Simulation summary

| Compound | Symmetry | Method | Volume per atom [A^3/atom] | experiment |
|---|---|---|---|---|
| Mg14Cd6Zn14TeSe35 | Cm | HSEsol | 25.0 | - |
| Cd1 Hg1 Mg4 S6 | P2/m, monoclinic | hybrid DFT (HSE06) | 18.6 | - |
| In1 O9 P3 | Cc, monoclinic | DFT (r2SCAN) | 13.3 | volume 13.12 Å³/atom (diffraction) |
| Hf6 In2 N1 | P-3m1, trigonal | DFT (r2SCAN) | 19.5 | - |
| Co2 Fe5 Pd1 | R3m, rhombohedral | hybrid DFT (HSE06) | 12.7 | - |
| Hg4 Se3 Te1 | Cm, monoclinic | DFT (r2SCAN) | 31.0 | - |
| Nb5 Pt1 | Cmmm, orthorhombic | hybrid DFT (HSE06) | 17.2 | - |
| CuIn4SnS8 | R3m | DFT (r2SCAN) | 22.4 | - |
| Br6 Ge1 Sc1 Tl1 | P312, trigonal | DFT (r2SCAN) | 34.6 | - |
| As1 Br1 O4 Te1 | P21/m, monoclinic | r²SCAN+rVV10 | 16.7 | - |
| Ce6 Mn1 S14 Si2 | P3, trigonal | DFT (r2SCAN) | 22.8 | - |
| La2Fe2MnRhSi4 | C222 | DFT-PBEsol | 16.2 | - |
| Al1 C2 K1 O6 | R-3, rhombohedral | PET-OMat-S (machine-learned potential) | 11.9 | - |
| vacancy-ordered double perovskite Cs2HfCl6 | - | PET-MAD-S 1.6 (machine-learned potential) | 31.8 | - |
| Fe1 Ge2 Mn1 Sc1 | I-4m2, tetragonal | DFT (r2SCAN) | 15.7 | - |
| Ir1 Rh3 | Pmmm, orthorhombic | OFR2 | 13.7 | - |